First-principles data

Within DFT (r2SCAN), scandium vanadate (ScVO4) (P2/c, No. 13) (absolute temperature 300 K) is found to have a lattice thermal conductivity along the a axis of 3.5 W/m·K, a lattice thermal conductivity κ_l in the b direction of 2.0 W/m·K and a lattice thermal conductivity along [001] of 4.0 W/m·K. Within DFT (r2SCAN), SrHo2S4 (Pnma) (at 300 K) is found to have a lattice thermal conductivity along the a axis of 1.5 W/m·K, a lattice thermal conductivity κ_l in the b direction of 3.9 W/m·K and a lattice thermal conductivity along [001] of 2.0 W/m·K. Within DFT (r2SCAN), ZnGaON (Pca21, No. 29) (absolute temperature 600 K) is found to have a phonon thermal conductivity of 18 W/m·K, an isotopically pure lattice thermal conductivity of 18 W/m·K, a κ_lat (grain size 100 nm) of 9.1 W/m·K, a phonon thermal diffusivity of 5.5 mm²/s, a constant-volume heat capacity of 3.29 MJ/(m³ K) and an anharmonic phonon line width in % of frequency (heat-capacity-weighted average) of 1.8. Within r2SCAN+rVV10, CrAsSe4 (C2/m) (at 300 K) (remark: metallic, and in good metals electrons carry most of the heat; the lattice part leaves out scattering by electrons, so may be too high) is found to have a phonon thermal conductivity of 6.1 W/m·K, an isotopically pure lattice thermal conductivity of 6.2 W/m·K, a κ_lat (grain size 100 nm) of 4.4 W/m·K, a phonon thermal diffusivity of 3.4 mm²/s, a constant-volume heat capacity of 1.80 MJ/(m³ K) and an anharmonic phonon line width in % of frequency (heat-capacity-weighted average) of 1.2. K3CeY2Se6 (C2/m) (at 600 K) was studied in r2SCAN+rVV10, where its phonon thermal conductivity equals 1.8 W/m·K, its isotopically pure lattice thermal conductivity equals 1.8 W/m·K, its κ_lat (grain size 100 nm) equals 1.5 W/m·K, its phonon thermal diffusivity equals 1.3 mm²/s, its constant-volume heat capacity equals 1.40 MJ/(m³ K) and its anharmonic phonon line width in % of frequency (heat-capacity-weighted average) equals 2.7. barium antimonate (BaSb2O6) (P-31m, No. 162) (absolute temperature 600 K) was studied in DFT (r2SCAN), where its lattice thermal conductivity along the a axis equals 5.1 W/m·K, its lattice thermal conductivity κ_l in the b direction equals 5.1 W/m·K and its lattice thermal conductivity along [001] equals 2.0 W/m·K. Li2EuSiO4 (P3121) (at 600 K) was studied in DFT (r2SCAN), where its lattice thermal conductivity along the a axis equals 1.9 W/m·K, its lattice thermal conductivity κ_l in the b direction equals 1.9 W/m·K and its lattice thermal conductivity along [001] equals 1.9 W/m·K. Within DFT (r2SCAN), Cu3Au-type TiPt3 (absolute temperature 600 K) (remark: metallic, and in good metals electrons carry most of the heat; by r2SCAN, their part is 51 W/(m K) at 300 K; the lattice part leaves out scattering by electrons, so may be too high) is found to have a phonon thermal conductivity of 2.9 W/m·K, an isotopically pure lattice thermal conductivity of 2.9 W/m·K, a κ_lat (grain size 100 nm) of 2.5 W/m·K, a phonon thermal diffusivity of 1.1 mm²/s, a constant-volume heat capacity of 2.72 MJ/(m³ K) and an anharmonic phonon line width in % of frequency (heat-capacity-weighted average) of 3.0. KScO2 (R-3m, No. 166) (absolute temperature 300 K) was studied in DFT (r2SCAN), where its lattice thermal conductivity along the a axis equals 11 W/m·K, its lattice thermal conductivity κ_l in the b direction equals 11 W/m·K and its lattice thermal conductivity along [001] equals 7.2 W/m·K. molybdenum dinitride (MoN2) (P63/mmc, No. 194) (absolute temperature 300 K) was studied in DFT (r2SCAN), where its phonon thermal conductivity equals 130 W/m·K, its isotopically pure lattice thermal conductivity equals 180 W/m·K, its κ_lat (grain size 100 nm) equals 44 W/m·K, its phonon thermal diffusivity equals 50 mm²/s, its constant-volume heat capacity equals 2.61 MJ/(m³ K) and its anharmonic phonon line width in % of frequency (heat-capacity-weighted average) equals 0.22. barium hexagallate (BaGa12O19) (P63mc, No. 186) (absolute temperature 600 K) was studied in DFT (r2SCAN), where its lattice thermal conductivity along the a axis equals 2.2 W/m·K, its lattice thermal conductivity κ_l in the b direction equals 2.2 W/m·K and its lattice thermal conductivity along [001] equals 1.9 W/m·K. Within DFT (r2SCAN), Ag2GaS3 (Cc, No. 9) (absolute temperature 300 K) (remark: metallic, and in good metals electrons carry most of the heat; the lattice part leaves out scattering by electrons, so may be too high) is found to have a phonon thermal conductivity of 1.2 W/m·K, an isotopically pure lattice thermal conductivity of 1.2 W/m·K, a κ_lat (grain size 100 nm) of 0.84 W/m·K, a phonon thermal diffusivity of 0.71 mm²/s, a constant-volume heat capacity of 1.74 MJ/(m³ K) and an anharmonic phonon line width in % of frequency (heat-capacity-weighted average) of 3.1. Sr2ZnO3 (Pnma, No. 62) (absolute temperature 600 K) was studied in DFT (r2SCAN), where its lattice thermal conductivity along the a axis equals 2.1 W/m·K, its lattice thermal conductivity κ_l in the b direction equals 2.7 W/m·K and its lattice thermal conductivity along [001] equals 1.7 W/m·K. GaGeAsS (P3m1, No. 156) (absolute temperature 300 K) was studied in r2SCAN+rVV10, where its lattice thermal conductivity along the a axis equals 29 W/m·K, its lattice thermal conductivity κ_l in the b direction equals 29 W/m·K and its lattice thermal conductivity along [001] equals 2.5 W/m·K. SrMg2MoN4 (Pmn21, No. 31) (absolute temperature 600 K) was studied in DFT (r2SCAN), where its lattice thermal conductivity along the a axis equals 5.4 W/m·K, its lattice thermal conductivity κ_l in the b direction equals 2.9 W/m·K and its lattice thermal conductivity along [001] equals 3.8 W/m·K. Within DFT (r2SCAN), Ag2PdPt3S8 (P2/m) (at 600 K) is found to have a phonon thermal conductivity of 2.2 W/m·K, an isotopically pure lattice thermal conductivity of 2.2 W/m·K, a κ_lat (grain size 100 nm) of 1.5 W/m·K, a phonon thermal diffusivity of 1.1 mm²/s, a constant-volume heat capacity of 2.07 MJ/(m³ K) and an anharmonic phonon line width in % of frequency (heat-capacity-weighted average) of 2.7. Within r2SCAN+U+rVV10, CsNiI3 (P63/mmc) (at 300 K) is found to have a lattice thermal conductivity along the a axis of 0.36 W/m·K, a lattice thermal conductivity κ_l in the b direction of 0.36 W/m·K and a lattice thermal conductivity along [001] of 1.1 W/m·K. Within r2SCAN+U, YCrO3 (Pnma) (at 600 K) is found to have a lattice thermal conductivity along the a axis of 4.7 W/m·K, a lattice thermal conductivity κ_l in the b direction of 4.6 W/m·K and a lattice thermal conductivity along [001] of 4.7 W/m·K. Experiment gives Sb2S3 (Pnma) a thermal conductivity of 1.3 W/(m K) (300 K). Within r2SCAN+rVV10, antimony trisulfide (Sb2S3) (C2/m, No. 12) (absolute temperature 300 K) is found to have a phonon thermal conductivity of 2.0 W/m·K, an isotopically pure lattice thermal conductivity of 2.0 W/m·K, a κ_lat (grain size 100 nm) of 1.6 W/m·K, a phonon thermal diffusivity of 1.3 mm²/s, a constant-volume heat capacity of 1.51 MJ/(m³ K) and an anharmonic phonon line width in % of frequency (heat-capacity-weighted average) of 4.5. La4FeOS6 (Cm, No. 8) (absolute temperature 300 K) was studied in DFT (r2SCAN), where its phonon thermal conductivity equals 0.77 W/m·K, its isotopically pure lattice thermal conductivity equals 0.77 W/m·K, its κ_lat (grain size 100 nm) equals 0.66 W/m·K, its phonon thermal diffusivity equals 0.46 mm²/s, its constant-volume heat capacity equals 1.68 MJ/(m³ K) and its anharmonic phonon line width in % of frequency (heat-capacity-weighted average) equals 3.2. antifluorite Li2Se (Fm-3m) (at 300 K) was studied in DFT (r2SCAN), where its phonon thermal conductivity equals 11 W/m·K, its isotopically pure lattice thermal conductivity equals 12 W/m·K, its κ_lat (grain size 100 nm) equals 7.1 W/m·K, its phonon thermal diffusivity equals 5.5 mm²/s, its constant-volume heat capacity equals 2.02 MJ/(m³ K) and its anharmonic phonon line width in % of frequency (heat-capacity-weighted average) equals 1.9. Within DFT (r2SCAN), Sc2O2Se (P63/mmc, No. 194) (absolute temperature 600 K) is found to have a lattice thermal conductivity along the a axis of 6.4 W/m·K, a lattice thermal conductivity κ_l in the b direction of 6.4 W/m·K and a lattice thermal conductivity along [001] of 6.2 W/m·K. Ni4Ta2O9 (P-3c1, No. 165) (absolute temperature 600 K) was studied in r2SCAN+U, where its lattice thermal conductivity along the a axis equals 4.0 W/m·K, its lattice thermal conductivity κ_l in the b direction equals 4.0 W/m·K and its lattice thermal conductivity along [001] equals 3.8 W/m·K. Within DFT (r2SCAN), PdPtF6 (R-3) (at 300 K) is found to have a lattice thermal conductivity along the a axis of 8.1 W/m·K, a lattice thermal conductivity κ_l in the b direction of 8.1 W/m·K and a lattice thermal conductivity along [001] of 12 W/m·K. CdBeSe2 (Pmc21, No. 26) (absolute temperature 600 K) was studied in DFT (r2SCAN), where its lattice thermal conductivity along the a axis equals 4.4 W/m·K, its lattice thermal conductivity κ_l in the b direction equals 3.2 W/m·K and its lattice thermal conductivity along [001] equals 3.4 W/m·K. Ge2SiAs3 (C2/m, No. 12) (absolute temperature 600 K) was studied in r2SCAN+rVV10, where its lattice thermal conductivity along the a axis equals 2.7 W/m·K, its lattice thermal conductivity κ_l in the b direction equals 16 W/m·K and its lattice thermal conductivity along [001] equals 3.6 W/m·K. Within r2SCAN+rVV10, Ag2BiInS4 (Pmn21, No. 31) (absolute temperature 300 K) is found to have a lattice thermal conductivity along the a axis of 0.68 W/m·K, a lattice thermal conductivity κ_l in the b direction of 0.33 W/m·K and a lattice thermal conductivity along [001] of 0.44 W/m·K. ZnFeTi(PO4)3 (R3c, No. 161) (absolute temperature 300 K) was studied in r2SCAN+U, where its lattice thermal conductivity along the a axis equals 2.1 W/m·K, its lattice thermal conductivity κ_l in the b direction equals 2.1 W/m·K and its lattice thermal conductivity along [001] equals 1.7 W/m·K. Within DFT (r2SCAN), NaBa3SbO6 (R-3c, No. 167) (absolute temperature 300 K) is found to have a phonon thermal conductivity of 4.0 W/m·K, an isotopically pure lattice thermal conductivity of 4.0 W/m·K, a κ_lat (grain size 100 nm) of 2.6 W/m·K, a phonon thermal diffusivity of 1.9 mm²/s, a constant-volume heat capacity of 2.12 MJ/(m³ K) and an anharmonic phonon line width in % of frequency (heat-capacity-weighted average) of 2.1. Within DFT (r2SCAN), rhombohedral tricalcium silicate (R3m, No. 160) (absolute temperature 300 K) is found to have a lattice thermal conductivity along the a axis of 2.9 W/m·K, a lattice thermal conductivity κ_l in the b direction of 2.9 W/m·K and a lattice thermal conductivity along [001] of 2.6 W/m·K. BaMgMnS3 (Cmcm) (at 300 K) was studied in DFT (r2SCAN), where its lattice thermal conductivity along the a axis equals 2.0 W/m·K, its lattice thermal conductivity κ_l in the b direction equals 1.5 W/m·K and its lattice thermal conductivity along [001] equals 1.3 W/m·K. Within r2SCAN+U, BaSr2Fe2O6 (I4/mmm, No. 139) (absolute temperature 600 K) is found to have a phonon thermal conductivity of 2.3 W/m·K, an isotopically pure lattice thermal conductivity of 2.3 W/m·K, a κ_lat (grain size 100 nm) of 2.0 W/m·K, a phonon thermal diffusivity of 0.84 mm²/s, a constant-volume heat capacity of 2.71 MJ/(m³ K) and an anharmonic phonon line width in % of frequency (heat-capacity-weighted average) of 7.9.